Simulation summary

At the r2SCAN with spin–orbit coupling level, electron carriers in PtS2 (space group No. 166) (remark: The undoped crystal's own electrons and holes change the coefficient by 10 μV/K or more up to 10¹⁸ per cm³ at 900 K, and the second set's often at heavier doping and lower temperature too. Those values hang on the gap, and on giving electrons and holes the same relaxation time. r2SCAN usually makes a gap too narrow. HSE06 gives these bands a gap of 1.77 eV) shows a (PF/τ)_max (300 K) of 31 ×10¹⁰ W/(m K² s), a (PF/τ)_max (600 K) of 90 ×10¹⁰ W/(m K² s) and a (PF/τ)_max (900 K) of 140 ×10¹⁰ W/(m K² s).

According to HSE06 with spin–orbit coupling, electron carriers in Sc2O2S (space group No. 164) has a Seebeck coefficient S at T = 900 K and doping concentration 1e+18 cm⁻³ of -662 μV/K, a Seebeck coefficient S at T = 900 K and doping concentration 1e+19 cm⁻³ of -464 μV/K, a Seebeck coefficient S at T = 900 K and doping concentration 1e+20 cm⁻³ of -270 μV/K and a Seebeck coefficient S at T = 900 K and doping concentration 1e+21 cm⁻³ of -105 μV/K.

At the DFT (r2SCAN) level, ZrNi4Sb (space group F-43m) shows a logarithmic derivative of the magnetic moment with respect to volume of 1.09 and a B of 177 GPa.

According to r2SCAN+rVV10, cubic ZnS(110) on a cubic BeSe(100) substrate, coincidence cell 2 has a work of separation of 0.503 J m-2, a shortest distance across the interface of 2.11 Å and an interface dipole Δ of -0.269 eV.

At the DFT (r2SCAN) level, Ti3MnCu2Al3 (space group No. 189) shows an Im ε_inter at ħω = 0.5 eV of 35, an Im ε_inter at ħω = 0.75 eV of 27, an Im ε_inter at ħω = 1 eV of 29, an Im ε_inter at ħω = 1.25 eV of 31, an Im ε_inter at ħω = 1.5 eV of 33 and an Im ε_inter at ħω = 2 eV of 27.

At the r2SCAN+rVV10 level, C8H17Cl4N3O4Sn (space group No. 46) shows an electron band mass of 7.20 m_e.

At the DFT (r2SCAN) level, Ba(BF4)2 (space group R-3m) shows a Fröhlich coupling constant α for electrons of 5.78 and a mean polar LO phonon energy of 35 meV.

According to r2SCAN with HSE06 band edges, V_O in SrAu2O4 (space group No. 88) has a PL band width W(300 K) for hole capture by the -1 state of 0.35 eV.

According to r2SCAN+rVV10, ZnSeBr (space group No. 10) has an avg. Bader vol. (Zn) of 13.7 Å³, an avg. Bader vol. (Se) of 29.8 Å³ and an avg. Bader vol. (Br) of 34.7 Å³.

At the MACE-MPA-0 (machine-learned potential) level, CuCoS2 (space group P63/mmc) shows an average volume per atom of 16.0 Å^3/atom.

According to DFT (r2SCAN), CaZnAl (space group No. 216) has an average DOS within approximately ±0.2 eV of the Fermi level of 0.882 states/eV per atom, an average v_F of 3.552 10⁵ m/s, an unscreened plasma energy averaged over polarisation directions of 4.035 eV and a direction-averaged ρλ of 13.83 10⁻¹⁶ Ω m².

At the r2SCAN with HSE06 band edges level, S_N in Zn2AlO2N (space group No. 36) (reservoirs: phases into which the host would decompose) (remark: further charges may be stable) shows a charge-state 0 formation energy (E_F at the VB maximum) of 3.41 eV.

In the lab, SiS2 (I-42d) shows a volume of 21.34 Å³/atom (diffraction). According to vdW-DF3-opt2, CdI2-type SiS2 has an average volume per atom of 18.1 Å^3/atom.

According to DFT (r2SCAN), CsUOsO6 (space group No. 74) has an average volume per atom of 16.9 Å^3/atom.

At the DFT (r2SCAN) level, Cd5Hg2Te7 (space group No. 160) shows a computed band gap E_g of 0.46 eV.

According to DFT (r2SCAN), YAg2Sn2 (space group No. 139) has a plasma energy of 4.04 eV, a v_F,rms of 7.92 ×10⁵ m/s, a ρ_0λ product of 25.2 ×10⁻¹⁶ Ω m², an ω_p,min of 3.66 eV, a maximum plasma frequency of 4.22 eV and a ρλ product along the best axis of 24.6 ×10⁻¹⁶ Ω m².

At the DFT (r2SCAN) level, LaRh3Pd2 (space group P6/mmm) shows a DOS at the Fermi level of 0.79 per eV per atom.

According to DFT (r2SCAN), Gd2RuOsP2O2 (space group P-4m2) has a Gd 5d orbital occupancy per atom of 1.4, a centre of gravity of the occupied Gd 5d states with respect to the Fermi energy of -4.37 eV, a Gd 4f orbital occupancy per atom of 7.1, a centre of gravity of the occupied Gd 4f states with respect to the Fermi energy of -4.79 eV, a Ru 4d orbital occupancy per atom of 7.5 and a centre of gravity of the occupied Ru 4d states with respect to the Fermi energy of -2.75 eV.

At the r2SCAN+rVV10 and r2SCAN level, CsLaCdTe3 (space group Cmcm) shows an α_h of 1.93, an E_bind of the hole polaron of 32 meV, a polaronic hole mass of 0.91 m_e and a mean polar LO phonon energy of 17 meV.

According to DFT (r2SCAN), Pd6SnBi2 (space group I4mm) has a d_NN(Pd–Bi) of 2.72 Å, a d_NN(Pd–Sn) of 2.80 Å and a first-neighbor distance r(Pd–Pd) of 2.82 Å.

At the DFT (r2SCAN) level, Ni3FeSe4 (space group No. 215) shows a selenium electric field gradient (EFG) asymmetry parameter of 0.00.

At the r2SCAN+D3(BJ)-ATM level, Ag2SI4 (space group No. 87) shows a harmonic mean of the directional hole effective masses of 1.005 m_e.

According to r2SCAN+rVV10 shifted to the HSE06 gap, K2BrCl (space group No. 166) has a direct optical absorption onset E_onset at 1 μm⁻¹ of 5.89 eV, a computed E_onset − E_g of 0.03 eV, a direct optical absorption onset E_onset at 10 μm⁻¹ of 6.84 eV, a 589 nm absorption coefficient due to k-conserving transitions of 0.00 per μm and an ideal solar conversion efficiency of a 0.5 micron thick PV cell without phonon-assisted absorption of 0.0 %.

At the r2SCAN+rVV10 level, AsTeF (space group No. 129) shows a computed band gap E_g of 0.00 eV.